Computed values

r2SCAN+rVV10 gives K$_{2}$ErSbTe$_{4}$ (P2/m, monoclinic) a volume of 35 Å³ per atom. LDA gives HfFeIrTl (F-43m) a volume of 16 Å³ per atom. r²SCAN gives potassium fluoride (Pm$\bar{3}$m, cubic) a volume of 16 Å³ per atom. In experiments on KF (Fm-3m), the volume is 19.11 Å³/atom (diffraction). HISS predicts that Ta$_{2}$Mn (P2$_{1}$/m, monoclinic) has a volume of 16 Å³ per atom. HSE predicts that trisilver phosphate (P$\bar{4}$3n, cubic) has a volume of 14 Å³ per atom. Measurements on Ag3PO4 (P-43n) find a volume of 13.68 Å³/atom (diffraction). r²SCAN gives W$_{5}$As$_{4}$ (I4/m, tetragonal) a volume of 17 Å³ per atom. r²SCAN gives Yb$_{2}$MoN$_{4}$ (Pnma, orthorhombic) a volume of 15 Å³ per atom. r2SCAN+rVV10 predicts that CoPt2IrTe6 (P-3m1) has a volume of 23 Å³ per atom. r²SCAN gives InAl3P2Sb2 (P3m1) a volume of 26 Å³ per atom. r²SCAN predicts that Y2Cu2Al3 (C2/m) has a volume of 19 Å³ per atom. r²SCAN gives Rb$_{3}$CdPb$_{4}$ (Pmmn, orthorhombic) a volume of 43 Å³ per atom. r2SCAN+rVV10 predicts that Na2SrThBr8 (P2/m) has a volume of 34 Å³ per atom. HSE predicts that AlIn$_{3}$AsBi$_{3}$ (Pmm2, orthorhombic) has a volume of 34 Å³ per atom. GGA-PBEsol gives CaAg$_{2}$Sn (P4/mmm, tetragonal) a volume of 21 Å³ per atom. r²SCAN predicts that Ta$_{4}$Si$_{3}$ (P4/mbm, tetragonal) has a volume of 16 Å³ per atom. r²SCAN gives Ca$_{2}$ScPd$_{3}$ (P4/mmm, tetragonal) a volume of 20 Å³ per atom.